* Al3Rh (space group Pm-3n): PBEsol electrical resistivity at 300 K 20.6 μΩ·cm
* GaIr4La2Ge3 (space group P-4m2): PBEsol heat of formation -0.79 eV atom⁻¹
* Li2GeO3 (space group Cmc2_1): HSE06+D3 (remark: of the electrons alone, at long wavelengths) refractive index 1.67, birefringence δ 0.0315; vs experimental value: refractive index = 1.73 (orthorhombic, at 589 nm, single value)
* substitutional Ge at the Al(001)/Si(001) interface, on the Si site, 1.69×10¹⁴ per cm²: HSE06 (remark: an idealized interface; the same calculation in r2SCAN failed its lab check) n-type Schottky barrier height 0.85 eV, Schottky barrier height for holes 0.30 eV
* SnZn2Se4 (space group I-4), selenium-on-tin antisite (Se(Sn)): r²SCAN+rVV10 with HSE06 band edges number of unpaired electrons in the +1 charge state 1, number of unpaired electrons in the 0 charge state 0.00, number of unpaired electrons in the -1 charge state 1
* AgCa2F6 (space group P-1): r2SCAN C11 108 GPa, C12 34.6 GPa, C13 63.6 GPa, C22 129 GPa, C23 50.8 GPa, C33 124 GPa
* NbCs2AtBr5 (space group Fmm2): r²SCAN+rVV10 heat of formation -1.47 eV atom⁻¹
* RhGe4 (space group P3_121): r2SCAN Drude plasma frequency 2.4 eV, square root of the mean-square Fermi velocity 0.35 ×10⁶ m/s, electron–phonon coupling-weighted log-average phonon energy ħω_log 14 meV, ħω̄_2 17 meV, λ⟨ω²⟩ 170 meV², λ-weighted median phonon energy 15 meV
* BiLi2IO5 (space group P1): r2SCAN ρ_calc 5.93 g/cm^3, formation energy ΔEcp relative to the most competing phases 67 meV per atom, cohesive energy (E_coh) 3.59 eV atom⁻¹
* Al3AgSb2Te2 (space group P-4m2): r2SCAN magnetic moment per atom 0.00 μ_B/atom
* SnIn2Zn2 (space group P2/m): r2SCAN bare intraband plasma frequency ħω_p 8.85 eV, smallest eigenvalue of the unscreened plasma frequency tensor 8.43 eV, lowest plasmon energy 11.75 eV, −ε′/ε″ (633 nm) 1.9, solar absorptance at zero transmittance 14 %, daylight transmission at 10 nm thickness 13 %
* Mg5Se4S (space group Immm): derived from diffusion Monte Carlo on cohesion (with LDA's fixed nodes) and from the RPA on formation and cohesion (on r²SCAN's orbitals) cohesive energy missed by the RPA 0.15 eV atom⁻¹
* Bi3Ni2Fe2Zr4Sb (space group C2): PET-OMat-S (machine-learned potential) (remark: without LO-TO splitting) highest-frequency Γ mode without LO–TO splitting 244 1/cm
* InLaF6 (space group Fm-3m): r2SCAN ratio of bulk to shear moduli (K/G) 2.90, longitudinal speed of sound 5.56 km s⁻¹, vt 2.70 km s⁻¹, mean acoustic wave velocity 3.04 km s⁻¹, Debye temperature 326 K, minimum lattice thermal conductivity 0.79 W/(m K)
* cubic Laves phase Os2La: r2SCAN cell volume per atom 19.2 Å3/atom; vs experimental value: volume = 19.29 Å³/atom (diffraction)
* PrBO3 (space group Pnma), magnesium at the praseodymium position (Mg(Pr)): DD-RSH-CAM (remark: 4f levels left out) E(+1/−1) - E_VBM 2.19 eV, E_CBM - E(+1/−1) 5.83 eV
* Cr2GeC MAX phase: r2SCAN reflectance dip wavelength 410 nm, reflectivity at the dip 43 %
* MnCuLaCaO6 (space group Pc): r²SCAN+rVV10 heat of formation -2.49 eV atom⁻¹
* BaPuO3 (space group Pnma): r²SCAN+U electron occupation of the 5p subshell per barium atom 5.9, centroid of the occupied Ba 5p PDOS (E_VBM = 0) -12.09 eV, electron occupation of the 6d subshell per plutonium atom 1.5, centroid of the occupied Pu 6d PDOS (E_VBM = 0) -3.63 eV, electron occupation of the 5f subshell per plutonium atom 4.8, centroid of the occupied Pu 5f PDOS (E_VBM = 0) -1.54 eV
* C11H12O5 (space group P-1): HSE06 calculated band gap 5.35 eV
* MoHfN2 (space group P-6m2): r2SCAN lattice constant a 3.158 angstrom, lattice parameter c 10.22 angstrom, ρ_calc 11.38 g/cm^3, mean distance to the closest neighbouring atom 2.192 angstrom, shortest bond length from Mo to its first coordination sphere 2.208 angstrom, distance from molybdenum to the furthest atom in its first coordination sphere 2.236 angstrom
* Ga2Ag2S3Te (space group C2), -3% biaxial strain in the (001) plane: HSE06 lowest optical phonon frequency at Γ (imaginary shown as negative) 26.85 1/cm
* AgAu3O4 (space group P1): r2SCAN ρ_calc 10.06 g/cm^3, mean distance to the closest neighbouring atom 2.010 angstrom, lattice constant a 6.732 angstrom, unit cell dimension b 6.753 angstrom, lattice parameter c 6.910 angstrom
* Ni3Fr2S4 (space group Fmmm), (110) face, 7.6 Å film: HISS CBM depth below vacuum 2.88 eV
* ZnTiSc2C (space group P4/mmm): r2SCAN shear modulus 91.8 GPa, Young modulus 218 GPa, Poisson's ratio (μ) 0.19, ρ_calc 4.27 g/cm^3, inverse volume compressibility 115 GPa, universal anisotropy 0.09
* layered perovskite Nb2Ca2O7 (space group P2_1), hole transport: r²SCAN + spin-orbit coupling (remark: The holes are so heavy that they may hop rather than move in bands, which the calculation assumes) (PF/τ)_max (300 K) 4.4 ×10¹⁰ W/(m K² s)
* Al2BaTe4 (space group P4/nbm), aluminum-on-tellurium antisite (Al(Te)): r²SCAN+rVV10 with HSE06 band edges (remark: further charges may be stable) number of unpaired electrons in the +3 charge state 0.00, number of unpaired electrons in the +1 charge state 0.00, number of unpaired electrons in the 0 charge state 1, number of unpaired electrons in the -1 charge state 0.00
* Mn2K3Br5Cl2 (space group I4/mmm): HSE06 calculated direct band gap 4.84 eV
* BaZnCm2O5 (space group I4/mcm): r2SCAN electron density-of-states effective mass 1.5 m0, Nc at 300 K 4.6e+19 per cm³, energy offset of the next same-spin conduction band 0.41 eV, hole mass 1.7 m0, valence-band density-of-states effective mass 2.9 m0, effective density of states in the valence band at 300 K 1.2e+20 per cm³
* calomel (HgCl): vdW-DF3-opt2 heat of formation -0.66 eV atom⁻¹; vs experimental value: formation enthalpy = -0.68721 eV/atom (298 K)
* Re3TlSe4Cl2 (space group P-1), missing selenium atom (V(Se)), site 2i at 0.46 0.86 0.9: DD-RSH-CAM E(+2/+1) - E_VBM 0.10 eV, E_CBM - E(+2/+1) 2.33 eV, E(+1/0) - E_VBM 0.69 eV, E_CBM - E(+1/0) 1.74 eV
* MoCu2Se4 (space group I-42m): r²SCAN+rVV10 specific heat at constant volume at 298 K 0.303 kJ/(kg K)